{"compound": "Au3POSe3", "space_group": "Cm, no. 8", "method": "SevenNet-0 (machine-learned potential)", "volume [Å^3/atom]": 26.0}
{"compound": "GaAl2In3Sb6", "space_group": "P31m, no. 157", "method": "r2SCAN", "volume [Å^3/atom]": 32.1}
{"compound": "Ba8Bi3C6H6Te3I4F15", "space_group": "P3", "method": "rev-vdW-DF2", "volume [Å^3/atom]": 20.8}
{"compound": "HfHgS2", "space_group": "P2/m, no. 10", "method": "vdW-DF3-opt2", "volume [Å^3/atom]": 24.9}
{"compound": "Li3Pa3HfSe8", "space_group": "R-3m", "method": "r2SCAN", "volume [Å^3/atom]": 24.6}
{"compound": "Ca4Si2SeS7", "space_group": "Pm, no. 6", "method": "r2SCAN", "volume [Å^3/atom]": 23.2}
{"compound": "Ge2TeS6", "space_group": "P21/c, no. 14", "method": "r2SCAN+rVV10", "volume [Å^3/atom]": 25.5}
{"compound": "AlGaZr", "space_group": "P-6m2, no. 187", "method": "r2SCAN", "volume [Å^3/atom]": 17.9}
{"compound": "CaSO3", "space_group": "P21/m, no. 11", "method": "r2SCAN", "volume [Å^3/atom]": 12.5}
{"compound": "InGeTe", "space_group": "P3m1", "method": "r2SCAN+rVV10", "volume [Å^3/atom]": 26.2}
{"compound": "LaHfSe3", "space_group": "C2/m", "method": "r2SCAN+rVV10", "volume [Å^3/atom]": 25.7}
{"compound": "In2HfY", "space_group": "P4/mmm, no. 123", "method": "LDA", "volume [Å^3/atom]": 22.3}
{"compound": "HgCdMgS3", "space_group": "P-4m2, no. 115", "method": "PBEsol", "volume [Å^3/atom]": 24.2}
{"compound": "Sn2Au2Ba", "space_group": "P4/nmm, no. 129", "method": "r2SCAN", "volume [Å^3/atom]": 26.3, "experiment": "volume 25.76 Å³/atom (273 K, diffraction)"}
{"compound": "karrooite (MgTi2O5)", "space_group": "Cmcm", "method": "PBEsol", "volume [Å^3/atom]": 11.3, "experiment": "volume 11.37 Å³/atom (diffraction)"}
{"compound": "ScMg3Te4", "space_group": "Cmmm, no. 65", "method": "PBEsol", "volume [Å^3/atom]": 25.7}
{"compound": "SnSi5", "space_group": "P-3m1, no. 164", "method": "r2SCAN", "volume [Å^3/atom]": 21.5}
{"compound": "BiCuO2", "space_group": "P63/mmc", "method": "SevenNet-l3i5+D3(BJ) (machine-learned potential)", "volume [Å^3/atom]": 17.2}
{"compound": "YSi", "space_group": "P21/m, no. 11", "method": "optPBE-vdW", "volume [Å^3/atom]": 21.9}
{"compound": "Ag2La2Ca2Se3S3", "space_group": "Pmn21, no. 31", "method": "r2SCAN", "volume [Å^3/atom]": 23.7}
{"compound": "C8H26Al2N4", "space_group": "P-1", "method": "r2SCAN+D3(BJ)", "volume [Å^3/atom]": 8.2}
{"compound": "BiAu8In4Sb3", "space_group": "Fmm2, no. 42", "method": "PET-OMat-S (machine-learned potential)", "volume [Å^3/atom]": 24.2}
{"compound": "Ca2Ge3O8", "space_group": "C2/m, no. 12", "method": "r2SCAN", "volume [Å^3/atom]": 11.7}
{"compound": "Ti2PS2", "space_group": "C2/m, no. 12", "method": "BEEF-vdW", "volume [Å^3/atom]": 18.7}
{"compound": "MgBiCsTe3", "space_group": "P21/m, no. 11", "method": "r2SCAN+rVV10", "volume [Å^3/atom]": 39.9}
{"compound": "AgCu2Pd", "space_group": "Fm-3m, no. 225", "method": "r2SCAN", "volume [Å^3/atom]": 13.7}
{"compound": "double perovskite TiMnLa2O6", "method": "r2SCAN+U", "volume [Å^3/atom]": 12.8}
{"compound": "Ni2Ru3Mo5", "space_group": "Cm, no. 8", "system": "pressurized to 10 GPa", "method": "r2SCAN", "volume [Å^3/atom]": 13.5}
{"compound": "Ni3Pd3In2Sn4", "space_group": "Imm2", "method": "PET-OMat-S (machine-learned potential)", "volume [Å^3/atom]": 19.3}
{"compound": "ZnSc4S2", "space_group": "I4/mmm, no. 139", "method": "r2SCAN", "volume [Å^3/atom]": 19.5}
{"compound": "Y5Mg4Pd", "space_group": "P4/mmm", "method": "r2SCAN", "volume [Å^3/atom]": 26.2}
{"compound": "Pt4Ce3", "space_group": "R-3, no. 148", "method": "r2SCAN", "volume [Å^3/atom]": 22.2}